DFT results

compound	space group	system	functional	result	lab value
CrMnRh2	P4/mmm	-	DFT-r2SCAN	λ at the reflectance dip 670 nm; reflectivity at the dip 57 %	-
C13H14ClN5	P-1	-	r2SCAN+rVV10	energy above the convex hull 270 meV per atom; cohesive energy of the solid 4.80 eV per atom; volumetric mass density 1.55 g/cm^3	-
monoclinic Bi₆IrNi	C2/m	-	r2SCAN+rVV10	DOS(EF) (with SOC) 0.47 per eV per atom	-
La2Pd3Ge	R-3m	-	rSCAN	DOS within ~0.2 eV of EF 0.670 states/eV per atom	-
Ca6TiO8	Fm-3m	-	DFT-r2SCAN	C11 223 GPa; C12 61.5 GPa; C44 76.0 GPa	-
monoclinic Rh₄Si₃P	Pm	-	DFT-r2SCAN	formation enthalpy -0.8 eV per atom	-
skutterudite CoP₃	-	-	DFT-r2SCAN	volume per atom 14 Å³ per atom	volume 14.33 Å³/atom (diffraction)
orthorhombic Zn₄Sr₂Ba	Immm	-	DFT-r2SCAN	incompressibility 28 GPa	-
AgBi2O4	P4/ncc	-	DFT-HSE06	largest unsigned sphere-projected magnetic moment among silver sites 0.46 μ_B; largest unsigned sphere-projected magnetic moment among oxygen sites 0.11 μ_B	-
monoclinic VY₂O₅	C2/c	-	r2SCAN+U	√⟨u²⟩ per Cartesian component for Y at 298 K 0.076 Å; √⟨u²⟩ per Cartesian component for V at 298 K 0.075 Å; √⟨u²⟩ per Cartesian component for O at 298 K 0.096 Å	-
monoclinic YAsO₄	P2₁/c	-	DFT-r2SCAN	energy above the convex hull 54 meV per atom; cohesive energy of the solid 5.63 eV per atom; volumetric mass density 5.10 g/cm^3	YAsO4 (chernovite (zircon type), I41/amd): density 4.85 g/cm³
tetragonal Sc₂MgCSb	P4/mmm	neutral native C interstitial, cell size N_atoms = 30	DFT-r2SCAN	DOS within ~0.4 eV of EF 0.343 states/eV per atom	-